With r2SCAN+SOC, we obtain for VTa₂NbC₄ (vanadium tantalum niobium carbide) (R3m) (remark: doubtful: it includes the strain energy of another functional's geometry) a formation enthalpy of -0.66 eV per atom.
Calculations on Fe₂Co₂Al₇ intermetallic (C2/m) with r2SCAN + spin-orbit coupling yield a Co orbital moment for magnetization along the b axis of 0.039 μ_B.
With r2SCAN, we obtain for Sc₅ZrIn₄ intermetallic (P4/mmm) a density of states at the Fermi energy of 0.62 per eV per atom.
With r2SCAN, we obtain for RuPd₂Pt₈ intermetallic (C2/m) a net magnetic moment μ of 0.46 Bohr magnetons per atom.
With HSE06, we obtain for NiCo2Ge2 (P3m1) a lowest optical-branch frequency at the BZ center (negative for an imaginary mode) of 95.20 cm-1.
With r2SCAN with HSE06 band edges, we obtain for V_Dy in Ag1 Dy3 Ge1 S7 (P6₃) (remark: further charges may be stable; 4f levels left out) a (3+/+) thermodynamic transition level above the valence band edge of 0.15 eV, a (3+/+) thermodynamic transition level below the conduction band edge of 2.78 eV, a (+/-) thermodynamic transition level above the valence band edge of 0.65 eV, a (+/-) thermodynamic transition level below the conduction band edge of 2.27 eV, a (2-/3-) thermodynamic transition level above the valence band edge of 1.12 eV and a (2-/3-) thermodynamic transition level below the conduction band edge of 1.81 eV.
Calculations on BaAg₂F₈ (barium silver fluoride) (I422) with r2SCAN shifted to the HSE06 gap yield a refractive index n (λ → ∞) of 1.64, an ion-clamped dielectric constant of 2.68, an index of refraction n for 589 nm light of 1.67, a zero-frequency electronic birefringence Δn(0) of 0.145, a birefringence Δn at 589 nm of 0.162 and a Vd of 23.
With r2SCAN, we obtain for YAu2ZnGa2 (P-3m1) a worst-axis ρ0λ of 15.2 ×10⁻¹⁶ Ω m².
Calculations on V_Sm in O6 Sb1 Sm1 Sr2 (P2₁/c) with r2SCAN with HSE06 band edges yield a ZPL (e⁻ capture at q = -2) of 3.85 eV, a reorganisation energy λ for electron capture by a centre of charge -2 of 1.34 eV, a ⟨ħω⟩ (e⁻ capture, initial q = -2) of 49 meV, a Huang–Rhys factor (lower bound) for electron capture in the -2 charge state of 27.4, a classical nonradiative multiphonon (NMP) barrier for electron capture in charge state -2 of 1.17 eV and an emission maximum assuming radiative electron capture by a center of charge -2 of 2.51 eV.
Measurements on S1 Se1 Zr1 (alloy, P-3m1) find a band gap of 1.32 eV (optical absorption). Calculations on S1 Se1 Zr1 (P3m1) (structure relaxed with r2SCAN+rVV10) with HSE06 yield a calculated Eg of 1.32 eV.
With r2SCAN, we obtain for Ta2Nb5 (R-3m) (remark: without LO-TO splitting) a top zone-centre optical mode of 201 cm-1.
Calculations on NaIrCl₄ (sodium iridium chloride) (C2/m) with r2SCAN+rVV10 yield a hole DOS mass mdh of 4.6 m_e, an effective valence band density of states (300 K) of 2.5e+20 cm^-3 and a ΔE(VB1–VB2) of 0.00 eV.
Calculations on cupric molybdate (P1̄) with r2SCAN+U yield an electric field gradient Vzz at Cu of -15.8 ×10²¹ V/m², an EFG asymmetry (Cu) of 0.06, an abs(CQ) for Cu of 83.9 MHz, a highest NQR transition frequency for Cu of 42.0 MHz, an electric field gradient Vzz at Mo of 10.8 ×10²¹ V/m² and an EFG asymmetry (Mo) of 0.87.
Calculations on Sc₃TcC₄ (scandium technetium carbide) (Immm) with r2SCAN yield a net magnetic moment μ of 0.00 Bohr magnetons per atom.
With r2SCAN, we obtain for Cu15Nb2V3S20 (P-42m) a CBM effective mass of 3.10 m_e.
With r2SCAN, we obtain for Mo1 Re1 S2 Te2 (Imm2) (+1.6% equibiaxial strain in (001)) a lattice parameter along the a axis of 7.138 Å, a lattice parameter b of 7.468 Å, a unit-cell parameter c of 10.11 Å, a volumetric mass density of 7.417 g cm⁻³, an avg. NN distance rNN of 2.498 Å and a minimum first-shell distance around Te of 2.794 Å.
Calculations on ordered GeS₀.₈Se₀.₂ (C2/m) with r2SCAN yield a calculated Eg of 0.00 eV.
Calculations on N_O in indium titanate (Pnma) (4c site (0.44, 0.25, 0.68), most favorable growth conditions for this defect) with r2SCAN with HSE06 band edges yield a formation energy with the Fermi level at midgap of 2.74 eV.
Calculations on the Cd(0001) (P6₃/mmc)/BaCu₂O₂(100) (I4₁/amd) interface with r2SCAN+rVV10 yield a minimum interfacial distance of 2.30 Å and an interface dipole of 0.962 eV.
With r2SCAN, we obtain for Ba₂PbGe₂ (barium lead germanide) (P4/mbm) a net magnetic moment μ of 0.00 Bohr magnetons per atom.
With r2SCAN+rVV10, we obtain for CdI2-type MgI2 (P-3m1) a hole eff. mass (ab plane) of 2.9 m_e and a m*h,∥c of 0.58 m_e.
Calculations on ZrRhAu intermetallic (P6₃/mmc) with r2SCAN yield a 400–700 nm absorption cross section per volume of a sphere in water in the small-particle limit of 11 μm²/μm³ and a 700–1350 nm absorption cross section per volume of a sphere in water in the small-particle limit of 7.2 μm²/μm³.
With rVV10, we obtain for ordered Sr₀.₅Ca₀.₅ScNO (Pm) a calculated minimum direct band gap of 2.084 eV.
With HSE06 + spin-orbit coupling, we obtain for holes in Bi₄V₂O₁₁ (bismuth vanadium oxide) (Cm) a Seebeck coefficient at 900 K and a carrier concentration of 1e+18 cm⁻³ of 778 μV K⁻¹, a Seebeck coefficient at 900 K and a carrier concentration of 1e+19 cm⁻³ of 580 μV K⁻¹, a Seebeck coefficient at 900 K and a carrier concentration of 1e+20 cm⁻³ of 382 μV K⁻¹ and a Seebeck coefficient at 900 K and a carrier concentration of 1e+21 cm⁻³ of 186 μV K⁻¹.
With r2SCAN + spin-orbit coupling, we obtain for electrons in Er(OH)2Cl (P21/m) a Seebeck coefficient at 900 K and a carrier concentration of 1e+18 cm⁻³ of -654 μV K⁻¹, a Seebeck coefficient at 900 K and a carrier concentration of 1e+19 cm⁻³ of -456 μV K⁻¹, a Seebeck coefficient at 900 K and a carrier concentration of 1e+20 cm⁻³ of -263 μV K⁻¹ and a Seebeck coefficient at 900 K and a carrier concentration of 1e+21 cm⁻³ of -104 μV K⁻¹.
Calculations on ordered Cd₀.₂₅Hg₀.₅Zn₀.₂₅Te (P4̄m2) (-1% equibiaxial strain in (110)) with HSE06 yield a lattice parameter along the a axis of 4.568 Å, a unit-cell parameter c of 12.81 Å, a volumetric mass density of 6.769 g cm⁻³, an avg. NN distance rNN of 2.773 Å, a minimum first-shell distance around Zn of 2.690 Å and a maximum first-shell bond length around zinc of 2.690 Å.
Calculations on platinic sulfate (P2₁/c) with r2SCAN+rVV10 yield a formation enthalpy of -1.01 eV per atom.
In experiments on LaGaO3 (orthorhombic perovskite, Pnma), the band gap is 4.4 eV. Calculations on lanthanum gallium oxide (P4/mbm) with r2SCAN + spin-orbit coupling yield a r2SCAN+SOC band gap of 3.86 eV.
Calculations on F_O in B2 Ca1 Li4 O6 (Pnnm) (Wyckoff site 4g, x = 0.25, y = 0.86, z = 0, growth conditions minimizing the defect's E_form) with r2SCAN with HSE06 band edges (remark: further charges may be stable) yield a formation energy with the Fermi level at midgap of 0.90 eV.
With r2SCAN, we obtain for MgZnGa intermetallic (C2/m) an imaginary part of the interband dielectric function at 0.5 eV of 29, an imaginary part of the interband dielectric function at 0.75 eV of 34, an imaginary part of the interband dielectric function at 1 eV of 43, an imaginary part of the interband dielectric function at 1.25 eV of 36, an imaginary part of the interband dielectric function at 1.5 eV of 40 and an imaginary part of the interband dielectric function at 2 eV of 40.
With r2SCAN+rVV10, we obtain for P42/mnm MgH2(101) on P-1 HfZrO4(101) [baddeleyite (-101)] a work of separation (WoS) of 1.35 J/m2, a minimum interfacial distance of 1.86 Å and an interface dipole of 0.53 eV.
With revTPSS, we obtain for CaPb₇Se₈ (calcium lead selenide) (Fmm2) (short dopant–dopant distance) a calculated widest gap in the density of states around EF of 0.555 eV and a calculated occupied-unoccupied gap of 0.555 eV.